Crystal  Space group  Functional  Remark  Bulk elastic modulus [GPa]  experiment
Sc₅Ni₄Ag  P4/mmm, No. 123  DFT (r2SCAN)  -  108  -
Ir₂Zn₅  C2/c, No. 15  DFT (r2SCAN)  -  126  -
TaZnAl2  I-4m2  hybrid DFT (HSE06)  -  134  -
GaAlBSb₃  Imm2, No. 44  PET-MAD-S 1.6 (machine-learned potential)  -  63  -
Be₄TeO₇  F4̄3m, No. 216  DFT (r2SCAN)  -  201  -
β-LuAlB₄  -  r²SCAN+rVV10  -  190  -
BaMg₂Cu  Cmcm, No. 63  DFT (r2SCAN)  -  27  -
Ti₂Mo₂N₃  Cmmm, No. 65  DFT (PBEsol)  -  306  -
Bi2O2Te  I4/mmm  DFT (r2SCAN)  -  80  -
AlGeTe₃  P3̄1m, No. 162  DFT (r2SCAN)  -  21  -
ZrNbAs  I4/mmm, No. 139  DFT (PBEsol)  -  163  -
LaBiHf₂O₇  Cc, No. 9  DFT (r2SCAN)  -  119  -
Zn₅Al₃  R3̄m, No. 166  DFT (r2SCAN)  -  87  -
quaternary Heusler VFeCoSi  -  DFT (r2SCAN)  -  241  -
TaPdAl  I4mm, No. 107  DFT (r2SCAN)  -  190  -
MnHgSSe  P3m1, No. 156  MACE-MPA-0 (machine-learned potential)  not the ground state  44  -
K4CdAs2  R-3m  r²SCAN+rVV10  -  17  -
Ti2PdAuAl2  P-6m2  DFT (r2SCAN)  -  144  -
TiMnAs2  P-3m1  DFT (r2SCAN)  -  90  -
La₂Y  P3̄m1, No. 164  DFT (r2SCAN)  -  26  -
AlB2-type BaGa₂  P6/mmm, No. 191  DFT (r2SCAN)  -  41  -
ZrGeO₄  I4₁/a, No. 88  rVV10  -  203  bulk modulus 238 GPa (high-pressure angle-dispersive powder X-ray diffraction)
Ni₂Zn₂Ge  P3̄m1, No. 164  DFT (r2SCAN)  -  139  -
C₇H₆CoN₄  C2/c, No. 15  r²SCAN+rVV10  -  20  -